| compound | symmetry | system | theory | remark | result | experimental value |
|---|---|---|---|---|---|---|
| monoclinic SnCdSbP | Cc | In substituting for Cd | hybrid DFT (HSE06) | - | (+/0) defect level above the top of the valence band 0.59 eV; (+/0) defect level below the bottom of the conduction band 0.00 eV | - |
| tetragonal ZnNiC4N4 | P42/mcm | under an applied pressure of 9 GPa | HSE06+BSE | - | optical gap (lowest bright exciton) 3.059 eV | - |
| TaC(100)/HfS2(0001) | - | - | r2SCAN+rVV10 | this method failed a lab check: work of separation | ideal work of separation 0.95 J m-2 | - |
| monoclinic SnRhSr4 | C2/c | - | DFT (r2SCAN) | - | cohesive energy of the solid 3.07 eV/atom; mass density 4.38 g/cc; formation energy with SOC -0.425 eV/atom | - |
| half-Heusler BiPdLa | - | C substituting for Bi, at the allowed chemical potentials that minimize its formation energy | r2SCAN+rVV10 with HSE06 band edges | - | defect formation energy with EF halfway between the VBM and CBM 4.30 eV | - |
| tetragonal Cr2Sr2OSe2F2 | I4/mmm | under an applied pressure of 12 GPa | hybrid DFT (HSE06) | doubtful | computed bandgap energy 0.60 eV | - |
| Ti6O(10-10)/GaF3(01-12) | - | - | r2SCAN+rVV10 | this method failed a lab check: work of separation | ideal work of separation 2.56 J m-2 | - |
| 2H-MoTe2 | P63/mmc | under an applied pressure of 2 GPa | rev-vdW-DF2 | - | min. optical phonon freq. at Γ (imag. as negative) 31.77 1/cm; lattice thermal conductivity at 300 K, averaged over x, y and z 16.10 W/(m K); κ_lat ⊥ c at 300 K 21.80 W/(m K); lattice thermal conductivity in the c direction at 300 K 4.708 W/(m K); average lattice thermal conductivity of the isotopically pure crystal at 300 K 17.20 W/(m K) | MoTe2 (P63/mmc) at ambient pressure: thermal conductivity 19 W/(m K) (single crystal, in the basal plane, 300 K, beam-offset TDTR), thermal conductivity 2.5 W/(m K) (single crystal, along c, 300 K, TDTR) |